Formula  Space group  Case  Functional  Remark  Result  experimental value
Mn3ReO6  P21/c  (010) surface, 5.2 Å film  HSEsol  not the ground state; doubtful: the result may have an error that comes from the set-up or the analysis  largest spin moment on one atom 4.169 μB  -
Ga2MnSe4  I-4, tetragonal  spins parallel  DFT-HSE06  -  largest spin moment on one atom 4.438 μB  Ga2MnSe4 (I-4): ordered moment = 4.8 μB (for Mn, neutron powder diffraction at 4.2 and 3 K)
CrSbF6  R-3  +4.5% shear strain between [1-100] and [0001]  DFT-PBEsol  -  largest spin moment on one atom 2.505 μB; energy relative to the unstrained cell 3.364 meV/atom; shear stress 1.632 GPa  -
MgMnTe2  P-4m2  -  WC  not the ground state  largest spin moment on one atom 4.214 μB  -
CaCoO8S2  C2/m, monoclinic  +1% uniaxial strain along [100], other dimensions held  DFT-PBEsol  -  largest spin moment on one atom 2.610 μB; energy relative to the unstrained cell 0.101 meV/atom; uniaxial stress, positive in tension 0.867 GPa  -
S3SeSnV  P3m1, trigonal  -  DFT (LDA)  -  largest spin moment on one atom 1.044 μB  -
CoZn  Pm-3m, cubic  -  LAK  doubtful  largest spin moment on one atom 1.794 μB  -
Br5IMoTl2  I4mm, tetragonal  -  DFT-HSE06  -  largest spin moment on one atom 1.747 μB  -